r²SCAN predicts that Ag3PdF8 (R-3m) has an elastic constant (C11) of 113 GPa, an elastic constant (C12) of 75.3 GPa, an elastic constant (C13) of 43.4 GPa, an elastic constant (C33) of 95.9 GPa, an elastic constant (C44) of 11.3 GPa and an elastic constant (C14) of 5.0 GPa.
optB88-vdW predicts that V₃GaC (Cmcm) (remark: doubtful: it includes the strain energy of another functional's geometry) has an energy of formation of -0.44 eV/atom.
r²SCAN+SOC predicts that CuAl₅Se₈ (F4̄3m) has a valence spin splitting of 5 meV and a conduction spin splitting of 0.00 meV.
GGA-PBEsol predicts that plumbic oxide (Pnnm) (under 1.5 GPa) (remark: doubtful: the cell may not be fully relaxed) has a lattice constant a of 4.958 Å, a lattice constant b of 4.981 Å, a mean distance to the nearest neighbour of 2.161 Å and a shortest distance from Pb to its first shell of neighbours of 2.161 Å.
r²SCAN+rVV10 predicts that K2Te3 (Pnma) has a density of 4.16 g/cm³, an energy above competing phases of -28 meV/atom and a cohesive energy of 2.72 eV/atom.
r²SCAN gives Ba₃Zn₂Ga₄ (P6̄m2) a net moment of 0.01 μB/atom.
r²SCAN predicts that BaPtOsO₆ (P312) has a mean spins with what they induce (Os) of 1.98 μB.
r²SCAN gives Sc2BiS (R3m) a field gradient Vzz (Bi) of -28.3 ×10²¹ V/m², a field gradient's asymmetry (Bi) of 0.00, a quadrupole coupling size (Bi) of 288 MHz, a highest NQR line (Bi) of 48.1 MHz, a field gradient Vzz (S) of -1.56 ×10²¹ V/m² and a field gradient's asymmetry (S) of 0.00.
r²SCAN+SOC predicts that n-type conduction in 2H-zinc monoselenide has a highest power factor over relaxation time (300 K) of 1.4 ×10¹⁰ W/(m K² s), a highest power factor over relaxation time (600 K) of 4.0 ×10¹⁰ W/(m K² s) and a highest power factor over relaxation time (900 K) of 7.1 ×10¹⁰ W/(m K² s).
r²SCAN predicts that Y4C7 (P21/c) (at 600 K) has a median free path (heat carriers) of 19 nm, a median speed (heat carriers) of 3.2 km/s and a median lifetime (heat carriers) of 6.1 ps.
r²SCAN+rVV10 predicts that Fe4TeSe3 (Amm2) (remark: without LO-TO splitting) has a top optical phonon of 272 cm-1.
r²SCAN+U gives MnCrF₅ (C2/c) (remark: the magnetic order is undecided) a net moment of 1.14 μB/atom.
r²SCANh predicts that Heusler Pd₂TiSn has a net moment of 0.00 μB/atom.
r²SCAN+rVV10 gives tungsten substituting for tin (W_Sn) in L12 Ni₃Sn (1/8 substitution) a density of states within about 0.4 eV of the Fermi level of 0.551 states/eV per atom.
r²SCAN+U+rVV10 predicts that Fr2NiBr5 (I4mm) has a site moments (Ni) of 1.27 μB.
HSE gives interstitial Ni in amorphous Si4O5N2 (mean over sites) (remark: this method missed its lab check in oxides; a learned potential made the glass; HSE06 spreads holes too much in silica) a vertical level above valence band (charge +2 to +1) of 1.93 eV, a vertical level below conduction band (charge +2 to +1) of 3.53 eV, a vertical level above valence band (charge 0 to +1) of 1.23 eV and a vertical level below conduction band (charge 0 to +1) of 4.22 eV.
r²SCAN+rVV10 predicts that Rh₅Cu (P4/mmm) (under 4 GPa) has a density of states within about 0.2 eV of the Fermi level of 1.215 states/eV per atom.
r²SCAN predicts that BeS (P63mc) has an electron mass (in the ab plane) of 0.41 m_e and an electron mass (along c) of 0.96 m_e.
HSE gives a (110) film of NbRuRhAl (about 8 Å thick) a density of states within about 0.2 eV of the Fermi level of 0.370 states/eV per atom.
r²SCAN predicts that aluminium orthovanadate (I4̄) (remark: signs depend on the cell's orientation) has an ions' part of the Pockels coefficient (r51) of -0.67 pm/V, an ions' part of the Pockels coefficient (r13) of -0.42 pm/V, an ions' part of the Pockels coefficient (r41) of 0.20 pm/V and an ions' part of the Pockels coefficient (r63) of 0.21 pm/V.
r²SCAN+rVV10 predicts that RbAgCrTe3 (P21/m) has a magnetisation of 0.18 T and a spin polarisation at Fermi level of 34 %.
r²SCAN with HSE06 band edges gives copper substituting for zinc (Cu_Zn) in zinc carbodiimide (I4̄2d) an emission width at 300 K (electron capture at charge 0) of 0.51 eV.
r²SCAN gives the ZrGe₂O₆ (110) surface (C2/c) (O-terminated, with O and Zr beneath) a filled surface states above valence top of 0.24 eV and a tensile surface stress averaged over directions of 1.7 N/m.
r²SCAN gives Mn₂RuGa (P4/mmm) (under 2 GPa) a density of states within about 0.4 eV of the Fermi level of 0.472 states/eV per atom and a largest spin moment on one atom of 3.572 μB.
PET-MAD-S 1.6 (machine-learned potential) gives Nb₄Ru₅Pt (C2/m) an energy of formation of -0.37 eV/atom.
r²SCAN+SOC predicts that Ca₂Bi (I4/mmm) (remark: The undoped crystal's own electrons and holes change the coefficient by 10 μV/K or more up to 10¹⁹ per cm³ at 300 K, up to 10²⁰ at 600 K and up to 10²¹ at 900 K, and the second set's often at heavier doping and lower temperature too. Those values, of which some even have their sign reversed, hang on the gap, and on giving electrons and holes the same relaxation time. r2SCAN usually makes a gap too narrow. HSE06 gives these bands a gap of 0.44 eV) has a undoped Seebeck coefficient (300 K) of -75 μV/K, a undoped Seebeck coefficient (600 K) of -93 μV/K and a undoped Seebeck coefficient (900 K) of -102 μV/K.
r²SCAN+rVV10 with HSE06 band edges predicts that yttrium substituting for cadmium (Y_Cd) in CdInPSe (R3m) has a transition level above valence band (+1/0) of 1.35 eV and a transition level below conduction band (+1/0) of 0.01 eV.
r²SCAN predicts that Na₂Pb(BO₃)₂ (R3̄) has an energy of formation of -2.04 eV/atom.
rVV10 gives Hf₂SnS₂Se₄ (P3m1) (under biaxial strain of +1.5% in the (0001) plane) an energy relative to the unstrained cell of 4.553 meV/atom and a mean in-plane stress, positive in tension of 1.889 GPa.
r²SCAN gives a random substitutional alloy of Ru₀.₅Re₀.₅ (P6₃/mmc) an energy of formation of -0.07 eV/atom.
Experimentally, CuFeO2 (R-3m) has an ordered moment of 4.4 μB (for Fe, by neutron diffraction). vdW-DF2 predicts that delafossite CuFeO2 (R-3m) has a spin moment of Fe of 3.56 μB.
r²SCAN with HSE06 band edges gives cobalt substituting for tantalum (Co_Ta) in Sr₂InTaO₆ (C2/m) (optimal growth conditions for forming the defect) a formation energy with Fermi level at valence band top (charge 0) of 1.75 eV, a formation energy with Fermi level at valence band top (charge -1) of 3.44 eV and a formation energy with Fermi level at valence band top (charge -2) of 6.01 eV.